{"formula": "MgFeBO4 (orthorhombic warwickite, Pnma, Z = 4, single crystal, 296 K, X-ray diffraction)", "source": "experimental", "cell volume V": "272.3 Å³, or 9.73 Å³ per atom"}
{"formula": "HoVO4 (zircon, I41/amd, 24 atoms per cell, powder XRD)", "source": "experimental", "cell volume V": "319.1 Å³, or 13.30 Å³ per atom"}
{"formula": "CsBi4Te6 (C2/m, 88 atoms per cell, 293 K, diffraction)", "source": "experimental", "cell volume V": "3211 Å³, or 36.49 Å³ per atom"}
{"formula": "Na2CoS2O6 (P212121, Z = 8, 100 K, diffraction)", "source": "experimental", "cell volume V": "1175 Å³, or 13.35 Å³ per atom"}
{"formula": "RbFe2F6 (Pnma, Z = 4, 296 K, diffraction)", "source": "experimental", "cell volume V": "532 Å³, or 14.78 Å³ per atom"}
{"formula": "ScSi7Rh3 (R-3c, hexagonal axes, 66 atoms per cell, diffraction)", "source": "experimental", "cell volume V": "960.7 Å³, or 14.56 Å³ per atom"}
{"formula": "Ba7In2Se6F8 (C2/m, Z = 2, 153 K, diffraction)", "source": "experimental", "cell volume V": "1096 Å³, or 23.82 Å³ per atom"}
{"formula": "CuRh2S4 (spinel, Fd-3m, Z = 8)", "source": "experimental", "cell volume V": "918.3 Å³, or 16.40 Å³ per atom"}
{"formula": "C10H4F2O2S (Pnma, Z = 4, 120 K, diffraction)", "source": "experimental", "cell volume V": "852.5 Å³, or 11.22 Å³ per atom"}
{"formula": "VSe2 (CdI2 type, P-3m1, Z = 1)", "source": "experimental", "cell volume V": "59.79 Å³, or 19.93 Å³ per atom"}
{"formula": "NaSiBO4 (P63, 42 atoms per cell, diffraction)", "source": "experimental", "cell volume V": "430.7 Å³, or 10.25 Å³ per atom"}
{"formula": "Cs2NaAlF6 (12L elpasolite, Cs2NaCrF6 type, R-3m, hexagonal axes, Z = 6)", "source": "experimental", "cell volume V": "985 Å³, or 16.42 Å³ per atom"}
{"formula": "LiYMo3O8 (P3m1, Z = 1, powder diffraction)", "source": "experimental", "cell volume V": "149.1 Å³, or 11.47 Å³ per atom"}
{"formula": "Ni2P (P-62m, 9 atoms per cell, diffraction)", "source": "experimental", "cell volume V": "100.5 Å³, or 11.17 Å³ per atom"}
{"formula": "ZrRu2 (MgZn2 type (C14), P63/mmc, 12 atoms per cell)", "source": "experimental", "cell volume V": "194.8 Å³, or 16.23 Å³ per atom"}
{"formula": "FePH6CNO5 (P21/c, Z = 4, 293 K, diffraction)", "source": "experimental", "cell volume V": "511.4 Å³, or 8.52 Å³ per atom"}